{"compound": "Zr3ReAl3Si2", "space_group": "P-62m", "method": "PBEsol", "average volume per atom [Å^3/atom]": 17.0}
{"compound": "IrPdSi2", "space_group": "Pmc21", "method": "PBEsol", "average volume per atom [Å^3/atom]": 14.3}
{"compound": "ZrN", "space_group": "P63/mmc", "method": "r2SCAN", "average volume per atom [Å^3/atom]": 12.1, "measured": "ZrN (Fm-3m): volume = 11.99 Å³/atom (diffraction)"}
{"compound": "rock-salt NaF", "space_group": "Fm-3m", "method": "r2SCAN", "average volume per atom [Å^3/atom]": 12.1, "measured": "volume = 12.49 Å³/atom (341 K, diffraction)"}
{"compound": "BeCN2", "space_group": "I-4m2", "method": "TM", "average volume per atom [Å^3/atom]": 9.4}
{"compound": "CsHgN3O6", "space_group": "R3", "method": "PBEsol", "average volume per atom [Å^3/atom]": 15.4}
{"compound": "Sr2AgCuS2F2", "space_group": "P-4m2", "method": "r2SCAN", "average volume per atom [Å^3/atom]": 17.9}
{"compound": "Ta2CoNi4", "space_group": "C2/m", "method": "PBEsol", "average volume per atom [Å^3/atom]": 12.2}
{"compound": "α-Rh2O3", "method": "r2SCAN", "average volume per atom [Å^3/atom]": 10.6}
{"compound": "Ba2InOsO6", "space_group": "Fm-3m", "method": "r2SCAN", "average volume per atom [Å^3/atom]": 14.0}
{"compound": "C2N2Te3", "space_group": "Pnma", "system": "at p = 0.5 GPa", "method": "r²SCAN+rVV10", "average volume per atom [Å^3/atom]": 24.4}
{"compound": "beta-cristobalite SiO2", "space_group": "I-42d", "method": "non-SCC DFTB (tight binding)", "average volume per atom [Å^3/atom]": 14.1, "measured": "SiO2 (P3221): volume = 12.56 Å³/atom (diffraction)"}
{"compound": "YB3O6", "space_group": "Ibam", "method": "r2SCAN", "average volume per atom [Å^3/atom]": 9.8}
{"compound": "Sr3Ga4Sn2", "space_group": "C2/m", "method": "r2SCAN", "average volume per atom [Å^3/atom]": 27.7}
{"compound": "Ba2LuAsO6", "space_group": "Fm-3m", "method": "mBEEF", "average volume per atom [Å^3/atom]": 13.6}
{"compound": "V2AlC MAX phase", "method": "BEEF-vdW", "average volume per atom [Å^3/atom]": 12.0}